First-principles data

crystal  symmetry  system  functional  result  expt.
safflorite (cobalt diarsenide)  Pnnm  (1 0 0)-oriented surface, As termination above Co  r2SCAN meta-GGA  isotropic surface stress f (tensile positive) 0.6 N/m  -
InxGa1−xAs (x = 0.0625)/Al0.5625Ga0.4375As0.9375Sb0.0625 heterojunction (substrate: GaAs(001))  -  -  HSE06 + spin-orbit coupling  ΔEc (Al0.5625Ga0.4375As0.9375Sb0.0625 relative to In0.0625Ga0.9375As) 0.386 eV; ΔEv (In0.0625Ga0.9375As relative to Al0.5625Ga0.4375As0.9375Sb0.0625) 0.206 eV; computed bandgap of In0.0625Ga0.9375As 1.19 eV; computed bandgap of Al0.5625Ga0.4375As0.9375Sb0.0625 1.78 eV  -
B-type erbium monosilicate  -  temp. 300 K  r2SCAN meta-GGA  median mean free path of heat-carrying phonons 34 nm; median speed of heat-carrying phonons 2.5 km/s; thermal-conductivity-weighted median phonon lifetime 13 ps  -
ZrNi5Zn7  Imm2  -  r2SCAN meta-GGA  reflectivity for light of wavelength 450 nm 54 %; reflectivity for light of wavelength 550 nm 59 %; reflectivity for light of wavelength 633 nm 61 %; reflectivity for light of wavelength 650 nm 62 %  -
MgZn4Te5  I-4  -  HSE06 hybrid DFT  ΔHf -0.7 eV/atom  -
Ni3Cu  R-3m  -  r2SCAN meta-GGA  elastic constant C11 357 GPa; elastic constant C12 138 GPa; elastic constant C13 117 GPa; elastic constant C33 374 GPa; elastic constant C44 76.9 GPa; elastic constant C14 36.0 GPa  -
sodium sulphide  P42/mnm  -  GGA-PBEsol  ΔHf -1.0 eV/atom  Na2S (Fm-3m): formation enthalpy = -365 kJ/mol, or -1.26 eV/atom (298 K, thermochemical tables)
EuZnPH  P63mc  -  r2SCAN meta-GGA  per-atom electron population of the occupied Eu(5d) states 1.7; per-atom electron population of the occupied Eu(4f) states 6.9; EF-referenced center of mass of the occupied Eu 4f partial DOS -0.29 eV; per-atom electron population of the occupied Zn(3d) states 9.9; EF-referenced center of mass of the occupied Zn 3d partial DOS -8.09 eV; per-atom electron population of the occupied P(3p) states 4.2  -